Simulation summary

Y2ZrO5 (space group P21/m)
functional: PBEsol, fully quasi-harmonic
mean linear thermal expansion coefficient at room temperature (full QHA, PBEsol): 9.2 ppm/K

double perovskite caesium silver indium bromide (space group Fm-3m, #225)
functional: r2SCAN+rVV10
largest principal effective mass of holes: 0.64 mₑ
vertical energy spacing from the valence band edge to the next band below: 0.00 eV
smallest vertical gap to the next band up among states near the conduction band edge: 4.23 eV
closest approach in energy of the top valence band to the next lower band around the VBM: 0.00 eV

CaHg2Ge2 (space group I4/mmm, #139)
functional: r2SCAN
calculated bandgap energy: 0.00 eV

Rb2ZnF6 (space group Fm-3m)
functional: r2SCAN
D_calc: 3.83 g cm⁻³
E_coh per atom: 3.17 eV per atom

fcc calcium metal
functional: PBEsol
average volume per atom: 40.6 Å3/atom
observed: volume = 43.93 Å³/atom (298 K, diffraction)

Rh2Co3Cu3Al8 (space group Pmm2, #25)
functional: PET-OMat-S (machine-learned potential)
lowest optical phonon frequency at Γ (imaginary shown as negative): 90.93 cm^-1

CuScS2 (space group P2/m, #10), (001) face
functional: HSE06, with the vacuum from r2SCAN+rVV10
E_vac − E_VBM (HSE06): 5.52 eV
depth of the HSE06 conduction band edge below the vacuum level at the most stable surface: 3.90 eV

Na4Zn4BiP3 (space group Amm2, #38)
functional: r2SCAN+rVV10
ΔEf: -0.42 eV per atom

LiMoO3 (space group Pnma)
functional: r2SCAN
remark: the magnetic order is undecided
maximum atomic magnetic moment μ_max: 0.07 Bohr magnetons
magnetic polarization J: 0.00 T
modulus of the electron spin polarization P(EF): 0.0 %
lowest energy among non-FM spin configurations, referenced to FM: -0.4 meV per magnetic atom

ScGa3Al2 (space group P-3m1, #164)
functional: r2SCAN
hyperbolic bandwidth: 0.00 eV
CIE 1976 a,b chroma: 0.00
perceptual lightness L*: 90
a*: 0.00
b* value: 0.00
minimum principal-axis plasma energy ħω_p,min: 4.22 eV

Na3Mo4O13 (space group Fmm2)
functional: r2SCAN
magnetic moment: 0.00 μB/atom

ZrFeH3 (space group Cmcm, #63)
functional: PBEsol
remark: the magnetic order is undecided
maximum atomic magnetic moment μ_max: 0.33 Bohr magnetons
magnetic polarization J: 0.00 T
modulus of the electron spin polarization P(EF): 0.0 %
lowest energy among non-FM spin configurations, referenced to FM: -1 meV per magnetic atom